First-principles data

Cs2O8IBr in I-4m2 | HSE | density: 3.727 g/cm³ | mean distance to the nearest neighbour: 1.939 Å | lattice constant a: 5.992 Å | lattice constant c: 14.91 Å | mean distance from Br to its 4 nearest neighbours: 1.610 Å | mean distance from I to its 4 nearest neighbours: 1.763 Å
AlCsP2Se2S5 in C2 | r2SCAN with spin–orbit coupling | valence spin splitting: 38 meV | conduction spin splitting: 0.00 meV | conduction spin splitting coefficient α: 0.18 eV Å
Na2SrSiTe4 in I-42m | r²SCAN | hole mass (harmonic mean over directions): 0.721 m_e
L21 SnCo2Mn, +1.5% uniaxial strain along [110] | HSE (remark: doubtful) | lowest optical phonon at the zone centre (negative if imaginary): 147.2 cm⁻¹
VMnGa in I4mm | r²SCAN | net moment: 0.32 μB per atom
AuPtCa2 in Amm2, neutral V_Ca (next to 3 Au and 4 Pt), 24-atom cell, from the pure elements | GGA-PBEsol | defect formation energy: 3.17 eV
Sn2SbSe6 in C2/m | r2SCAN+rVV10 | reflectance (450 nm): 34 % | reflectance (550 nm): 30 % | reflectance (633 nm): 27 % | reflectance (650 nm): 27 %
AlAg40Sb7S32 in Cm | r2SCANh | calculated band gap: 1.57 eV
ZnAu6Pt in I4/mmm | r²SCAN | colour CIELAB (L*): 80 | colour CIELAB (a*): 0.00 | colour CIELAB (b*): 5 | colour CIELAB (C*): 5
sodium bismuthide (Na3Bi) in Fm-3m | HSE | calculated band gap: 0.18 eV [experimental value: Na3Bi (P63/mmc): band gap = 0.36 eV (film, 1 layer, 5 K, scanning tunnelling spectroscopy)]
ZnAgCuSiS4 in I-4 | r2SCAN0 | volume: 19.4 Å³ per atom
AlNb2 in Fmmm | r2SCAN+SOC | volume: 17.3 Å³ per atom